First-principles data

Formula; Symmetry; System; observed; Theory; Remark; Result
BiFeO3; P4mm; -; -; r2SCAN+U; -; Fe-projected spin moment magnitude from a calculation with spin-orbit coupling 3.73 Bohr magnetons
body-centered cubic Mo (111)/cubic CdF2 (111) junction; -; -; -; r2SCAN+rVV10; -; "shortest distance across the interface 2.04 Å; interface dipole -1.33 eV"
Sr4Al2Ir2SbAsO6; Pc; -; -; r2SCAN; -; calculated Eg 0.00 eV
ScWB2; Amm2; -; -; r2SCAN; -; "crystal density 9.167 g/cc; average nearest-neighbor distance 2.099 Å; lattice parameter a 3.095 Å; b 3.260 Å; cell parameter along the c axis 8.991 Å; mean bond length between the W site and its 6 nearest neighbours 2.337 Å"
yttrium niobate; P-4m2; -; YNbO4 (C2/c): band gap 4.4 eV (transmittance); B1WC; -; calculated smallest valence-to-conduction band gap at the same k-point 3.374 eV
Ta3Al; Pm-3n; -; -; r2SCAN; -; Fermi-level density of states 1.35 per eV per atom
BaSrZnTeO6; Cm; -; -; PBEsol; -; mean atomic volume 13.0 Å3/atom
Lu3Ir3Ga8; Immm; -; -; r2SCAN; -; product of resistivity and electron mean free path along the least favourable axis 34.3 ×10⁻¹⁶ Ω m²
Rh3PdPt4; I4/mmm; -; -; r2SCAN; metallic, and in good metals electrons carry most of the heat; "K/G 2.38; longitudinal sound velocity vL 4.60 km/s; transverse acoustic velocity 2.39 km/s; average acoustic velocity 2.67 km/s; ΘD 325 K; glass limit of κ_lat 0.87 W/(m·K)"
C17H14ClFN2O; P-1; -; -; r2SCAN+rVV10; -; mean atomic volume 9.8 Å3/atom
CdPtNiPb; F-43m; -; -; PBEsol; -; "C44 30.76 GPa; νH 0.452"
InAl2Sb3; Cc; Si on Al's site, site 4a at 0.0 0.42 1.0; -; r2SCAN+rVV10 with HSE06 band edges; -; "no-phonon line energy for hole trapping by the defect in charge state -1 1.18 eV; reorganization energy for hole capture by the q = -1 defect 1.09 eV"
altaite (lead telluride); -; -; hole mass 0.2 m_e (rock salt); r2SCAN+rVV10; -; "electron DOS effective mass 0.48 mₑ; CB effective density of states at 300 K 8.4e+18 per cm³; E_CB2 − E_CB1 0.35 eV; hole effective mass 0.14 mₑ; hole DOS mass mdh 0.45 mₑ; effective valence band density of states (300 K) 7.5e+18 per cm³"
CaCuMnGe2; I-4m2; -; -; r2SCAN; without LO-TO splitting; highest Γ-point phonon frequency 246 cm-1
Y3RhIr2Zn3; P-62m; -; -; r2SCAN; -; "absolute value of the nuclear quadrupole coupling constant of zinc 6.13 MHz; highest ν_NQR(Zn) 1.84 MHz"
full-Heusler Fe2NbAl; -; -; -; HSE06; -; "calculated smallest valence-to-conduction band separation at the same k-point 1.18 eV; calculated energy gap including spin-orbit interaction 1.13 eV"
La2PdP2; P63/mmc; -; -; r2SCAN; -; "L* 68; redness (a*) 1; b* value 2; CIE 1976 a,b chroma 3"
Ag2Sc2TiS6; P-31m; -; -; r2SCAN; -; "Vzz at the Ti nucleus -0.62 ×10²¹ V/m²; (Vxx − Vyy)/Vzz at the Ti site 0.00; absolute value of the nuclear quadrupole coupling constant of titanium 3.71 MHz; highest ν_NQR(Ti) 0.796 MHz; Vzz at the S nucleus -3.75 ×10²¹ V/m²; (Vxx − Vyy)/Vzz at the S site 0.92"
TiBrCl; Cm; -; -; r2SCAN+D3(BJ); -; formation enthalpy -1.64 eV per atom
hexagonal CdS (10-10) on tetragonal BaTe3 (100); -; -; -; r2SCAN+rVV10 with HSE06 band edges; -; "hole barrier from CdS into BaTe3 -0.804 eV; electron barrier from BaTe3 into CdS 0.00441 eV"
La3Sb2P; Fddd; -; -; r2SCAN+rVV10; -; "partial DOS of La 5d states at EF per eV and La atom 0.060; partial DOS of La 4f states at EF per eV and La atom 0.015; partial DOS of Sb 5s states at EF per eV and Sb atom 0.00; partial DOS of Sb 5p states at EF per eV and Sb atom 0.072; partial DOS of P 3p states at EF per eV and P atom 0.032"
Pb2Sn2SeTe3; R-3m; -; -; r2SCAN+rVV10; -; formation enthalpy -0.42 eV per atom
TiTaC2; R3m; -; -; HSE06; -; softest optical mode frequency at q = 0 (negative if unstable) 186.1 cm-1
Cu2O(SeO4); C2/m; -; -; r2SCAN+U; -; "energy above hull (E_hull) 11 meV atom⁻¹; crystal density 4.69 g/cc"